Simulation summary

r²SCAN gives the (0 0 1) surface plane of Ag2Cu2TeO6 (C2/m) (outermost layer half a layer of Ag, subsurface 2 O) an out-of-plane displacement of outer silver atoms (positive away from the slab centre) of -0.70 Å.
r²SCAN predicts that LaYIn2 (P4/mmm) has a g(E_F) of 0.51 per eV per atom.
r²SCAN predicts that GaAl3As3Sb (Amm2) has a CBM effective mass of 0.09 m0.
r²SCAN gives In3GeO6 (Cmc21) (at 300 K) a cutoff frequency for 50% of the phonon heat transport of 50 1/cm and a cutoff frequency for 90% of the phonon heat transport of 136 1/cm.
r²SCAN gives Cs3SeO4H (P-43m) a harmonic average of the effective mass of holes over crystal directions of 0.655 m0.
r2SCAN+U+rVV10 gives CsAgMnCl4 (P21/m) an average spin moment per Mn atom including induced moments of 5 μ_B.
r²SCAN predicts that Mn2Co4GaGe (R-3m) has a compression modulus of 203 GPa.
r²SCAN gives Ca6Mg2Ir (Fm-3m) (remark: metallic, and in good metals electrons carry most of the heat) a B/G ratio of 1.93, a longitudinal speed of sound of 3.92 km s⁻¹, a shear-wave speed c_s of 2.17 km s⁻¹, an average elastic wave velocity v_m of 2.42 km s⁻¹, a Debye temperature of 220 K and a minimum phonon thermal conductivity of 0.43 W/m-K.
r²SCAN gives Zr3Ni2RhGa3 (P-62m) a theoretical bandgap of 0.0 eV.
r2SCAN+rVV10 predicts that aluminum fluoride (10-11) (R-3c) covered by praseodymium(0001) (P63/mmc) has a shortest interatomic distance across the interface of 2.40 Å and an interface dipole potential of -2.32 eV.
r2SCAN with HSE06 band edges gives the phosphorus vacancy in CuPt-ordered GaAs0.5P0.5 (remark: further charges may be stable) a number of singly occupied orbitals in the +1 charge state of 0.00, a number of singly occupied orbitals in the 0 charge state of 1, a number of singly occupied orbitals in the -1 charge state of 0.00 and a number of singly occupied orbitals in the -3 charge state of 0.00.
r²SCAN gives ThCuAsSe (P21/c) a net magnetization of 0.0 μB per atom.
r²SCAN predicts that Sc5Ga3 (C2/m) has a Weiss temperature of 4.4 K.
PBEsol+D3 predicts that Cs2MgPbSe4 (I-42m) (with the lattice vectors of Cs2MgPbTe4) (remark: without LO-TO splitting) has a highest optical phonon frequency at Γ of 254 1/cm.
r²SCAN gives the (01-15) surface plane of Ac3N2 (R-3m) a workfunction of 2.5 eV.
In the lab, unstrained SnS (orthorhombic, Pnma) shows a band gap of 1.08 eV (single crystal, 300 K, indirect, optical absorption). evGW0@r2SCAN gives alpha-tin(II) sulfide (Pnma) (biaxially strained by +3% in the (100) plane, cell otherwise fixed) (remark: doubtful: the result may owe much to the strain of another method's geometry) a theoretical bandgap of 1.9 eV.
r²SCAN predicts that La3Au4Ga7 (C2/m) has a n(Ga 4s) per atom summed over filled states of 1.2, a Ga 4s-band center vs. E_F (occupied states) of -6.26 eV, a n(Ga 4p) per atom summed over filled states of 2.1 and a Ga 4p-band center vs. E_F (occupied states) of -3.00 eV.
r²SCAN predicts that U2SnN2 (I4/mmm) has an enthalpy of formation of -1.3 eV atom⁻¹.
r2SCAN+U predicts that BaFe2AmO5 (P4/mmm) has an enthalpy of formation of -2.4 eV atom⁻¹.
r²SCAN gives the (01-12) surface of YBe3O3F3 (R3) an E_surf of 0.8 J m⁻².
r2SCAN+U gives manganese(IV) carbonate (P21/c) a nearest-neighbour bond length d(C–O) of 1.28 Å and a nearest-neighbour bond length d(Mn–O) of 1.89 Å.
a Pourbaix diagram (r2SCAN, with tabulated energies of ions and oxides) gives Sc3MnC3 (Cmcm) (pH: 7) a ΔG_pbx (pH 7, 1.23 V) of 6.12 eV atom⁻¹, a fraction of atoms, not counting oxygen and hydrogen, that pass into solution or the gas phase at pH 7 and a potential of 1.23 V of 43 % and a Pilling–Bedworth ratio for the O-containing solids formed at pH 7 and 1.23 V of 1.2.
r²SCAN gives YRuGe (Pnma) a C11 of 206 GPa, a C12 of 84.9 GPa, a C13 of 86.1 GPa, a C22 of 202 GPa, a C23 of 128 GPa and a C33 of 184 GPa.
r2SCAN+rVV10 predicts that C14H12ClNO2 (P-1) has an average C Bader charge of 0.17 e, an average H Bader charge of 0.14 e, an average O Bader charge of -1.24 e, an average N Bader charge of -1.35 e and an average Cl Bader charge of -0.26 e.
r²SCAN gives NbRuNiAl (F-43m) (remark: without LO-TO splitting) a highest optical phonon frequency at Γ of 300 1/cm.
r²SCAN gives Ba2AgAl3Sn4 (P-4m2) a V_zz(Ba) of -2.56 ×10²¹ V/m², a η_Q(Ba) of 0.59, a magnitude of the Ba quadrupole coupling constant of 14.6 MHz, a highest nuclear quadrupole resonance frequency of barium of 7.74 MHz, a V_zz(Ag) of -2.61 ×10²¹ V/m² and a η_Q(Ag) of 0.00.
r2SCAN with HSE06 band edges gives a fluorine-on-tellurium antisite defect in SrCuTeF (P4/nmm) a (+/−) level relative to the valence band maximum of 0.80 eV, a (+/−) level's depth below the conduction band minimum of 1.75 eV, a (−/2−) level relative to the valence band maximum of 2.33 eV, a (−/2−) level's depth below the conduction band minimum of 0.22 eV, a (2−/3−) level relative to the valence band maximum of 2.46 eV and a (2−/3−) level's depth below the conduction band minimum of 0.08 eV.
r²SCAN gives La2PtGa5 (Cmcm) an average interband ε₂ between 800 and 2500 nm of 35.
r2SCAN+U gives Ac3ZnFe2O9 (P-3m1) a Fermi-level DOS projected onto Zn 3d orbitals (per eV per Zn atom) of 0.063, a Fermi-level DOS projected onto Fe 3d orbitals (per eV per Fe atom) of 0.16, a Fermi-level DOS projected onto Ac 6d orbitals (per eV per Ac atom) of 0.002, a Fermi-level DOS projected onto Ac 5f orbitals (per eV per Ac atom) of 0.003 and a Fermi-level DOS projected onto O 2p orbitals (per eV per O atom) of 0.13.
r2SCAN+rVV10 gives non-crystalline Zn–Sn–Al–O (30.3 at.% Zn, 10.5 at.% Sn, 3.1 at.% Al and 56 at.% O) (remark: a learned potential made the glass) a mass density (ρ) of 5.84 g/cc.
r²SCAN predicts that the (0 1 0) surface plane of CeHf3O8 (P-1) (outermost layer O, subsurface O and O) has an out-of-plane displacement of outer oxygen atoms (positive away from the slab centre) of -0.18 Å.
PBEsol gives Ni3Ge (I4/mmm) a density of states N(E) averaged over approximately E_F ± 0.2 eV of 0.673 states/eV per atom, an average Fermi velocity of 3.604 10⁵ m/s, an intraband plasma frequency ω_p (isotropic average) of 5.198 eV, a basal-plane Drude plasma energy ħω_p of 4.431 eV, an ω_p ∥ c of 6.463 eV and a (ρλ)_avg over directions of 8.557 10⁻¹⁶ Ω m².